1. Hf3TiN in Amm2: r2SCAN-L (remark: doubtful: it includes the strain energy of another functional's geometry) formation energy per atom -0.78 eV per atom
2. alpha-Ga2O3 in R-3c: r2SCAN compression modulus 235 GPa [experiment: bulk modulus 220 GPa (powder, synchrotron X-ray diffraction in a diamond-anvil cell)]
3. CaBi2IrO8 in Cmmm: r2SCAN principal EFG component V_zz at the Ca site 4.90 ×10²¹ V/m², Ca quadrupolar asymmetry parameter η_Q 0.58, modulus of the calcium nuclear quadrupole coupling e²Qq/h 4.83 MHz, highest NQR transition frequency for Ca 0.999 MHz, principal EFG component V_zz at the Bi site 18.8 ×10²¹ V/m², Bi quadrupolar asymmetry parameter η_Q 0.25
4. Ba4PdSn in C2/c: r2SCAN barium 5d density of states at the Fermi energy per eV per barium atom 0.71, palladium 4d density of states at the Fermi energy per eV per palladium atom 0.048, tin 5s density of states at the Fermi energy per eV per tin atom 0.016, tin 5p density of states at the Fermi energy per eV per tin atom 0.31
5. triclinic C14H15Br2NO in No. 2: r2SCAN+rVV10 V/N 9.7 Å³ per atom
6. tetragonal KAuO in No. 139: HSE06 V/N 22.3 Å³ per atom
7. monoclinic Ca2FeNbO6 in No. 14: r2SCAN (remark: not an altermagnet) spin polarisation of the current along its most favourable direction 0.00 %, max. AM spin splitting 0.00 eV, average AM spin splitting 0.000 eV
8. tetragonal TiCoNiGe in No. 119: r2SCAN principal EFG component V_zz at the Ge site 6.48 ×10²¹ V/m², Ge quadrupolar asymmetry parameter η_Q 0.00, modulus of the germanium nuclear quadrupole coupling e²Qq/h 30.7 MHz, highest NQR transition frequency for Ge 5.12 MHz
9. monoclinic C18H19BrO2 in No. 4: r2SCAN + spin-orbit coupling magnitude of the valence-band spin splitting 0.00 meV, spin-orbit-induced spin splitting in the conduction band 0.00 meV
10. trigonal Ba3LaFe2O9 in No. 164: HSE06 theoretical electronic band gap 0.00 eV
11. trigonal BaTiV2O8 in No. 164, holes: HSE06 + spin-orbit coupling maximum S²σ/τ at 300 K 8.2 ×10¹⁰ W/(m K² s), maximum S²σ/τ at 600 K 17 ×10¹⁰ W/(m K² s), maximum S²σ/τ at 900 K 28 ×10¹⁰ W/(m K² s)
12. gamma-LiV2O5: r2SCAN+U shifted to the HSE06 gap index of refraction for a-polarized light (589 nm) 3.43, refractive index n_b at 589 nm 2.12, RI at 589 nm (along c) 2.26
13. hexagonal Sc3Pd3Ge2Si in No. 189: r2SCAN minimum Pd–Si interatomic distance 2.53 Å, minimum Pd–Ge interatomic distance 2.59 Å, minimum Sc–Ge interatomic distance 2.79 Å
14. NiAs-type scandium monotelluride, under biaxial strain of +1% in the (11-20) plane: LDA min. optical phonon freq. at Γ (imag. as negative) 121.7 cm⁻¹
15. KAg2YCl6 in R3: r2SCAN+rVV10 energy spacing of the two uppermost valence bands 0.00 eV
16. Sr2Ga7Ge in P-4m2: r2SCAN modulus of the germanium nuclear quadrupole coupling e²Qq/h 46.8 MHz, highest NQR transition frequency for Ge 7.79 MHz
17. monoclinic Ni2FeCrO5 in No. 12: r2SCAN+U energy relative to competing phases 60 meV/atom
18. Mo2SeS3 in P3m1: HSE06 theoretical direct band gap 1.61 eV
19. monoclinic Sr3B2S6 in No. 15, temp. 300 K: r2SCAN phonon thermal conductivity 1.6 W/(m·K), κ_L (isotopically pure) 1.6 W/(m·K), lattice thermal conductivity at a crystallite size of 100 nm 1.3 W/(m·K), lattice thermal diffusivity 1.1 mm²/s, volumetric heat capacity at constant volume 1.48 MJ/(m³ K), mode-heat-capacity-weighted average anharmonic linewidth as a percentage of frequency 2.4
20. tetragonal Sc4Co3In in No. 123: r2SCAN net magnetic moment μ 0.18 Bohr magnetons per atom
21. hexagonal Y3PdAl3Ge2 in No. 189: isotropic Eliashberg theory in r2SCAN isotropic Eliashberg T_c 0.8 K
22. BaAlGe in P-6m2: r2SCAN+rVV10 formation energy per atom -0.59 eV per atom
23. tetragonal CuMg2GaSe4 in No. 121, magnesium-on-gallium antisite, optimal growth conditions for forming the defect: r2SCAN with HSE06 band edges (remark: further charges may be stable) midgap formation energy 0.25 eV
24. orthorhombic BaYCuTe2Se in No. 63, lanthanum at the barium position: HSE06 (0/+) defect level above the top of the valence band 1.24 eV, (0/+) defect level below the bottom of the conduction band 0.03 eV
25. orthorhombic V2MoRu5 in No. 42: r2SCAN C11 441 GPa, C12 189 GPa, C13 216 GPa, C22 449 GPa, C23 184 GPa, C33 429 GPa
26. orthorhombic Ca28Al11 in No. 44: r2SCAN formation energy per atom -0.18 eV per atom
27. VRh3In2 in P4/mmm: r2SCAN formation energy per atom -0.46 eV per atom
28. Au2CuAl in Cm: r2SCAN bulk resistivity times mean free path along the axis where the product is largest 11.7 ×10⁻¹⁶ Ω m²
29. filled skutterudite PrRu4Sb12(100), PrSb4 termination above 4 Sb and, on the other side, 4 Sb termination above 4 Ru: r2SCAN average surface formation energy 0.90 J/m², average isotropic surface stress (positive = tensile) 0.1 N/m
30. monoclinic Ga2AlNAs2 in No. 8: PET-OMat-S (machine-learned potential) formation energy per atom -0.35 eV per atom
31. monoclinic CN3SO2F3 in No. 14: r2SCAN + spin-orbit coupling magnitude of the valence-band spin splitting 0.00 meV, valence-band spin-splitting strength α_v 0.00 eV Å, spin-orbit-induced spin splitting in the conduction band 0.00 meV, spin-splitting strength α in the conduction band 0.00 eV Å
32. rhombohedral Hg3In2Se6 in No. 146: r2SCAN+rVV10 net magnetic moment μ 0.00 Bohr magnetons per atom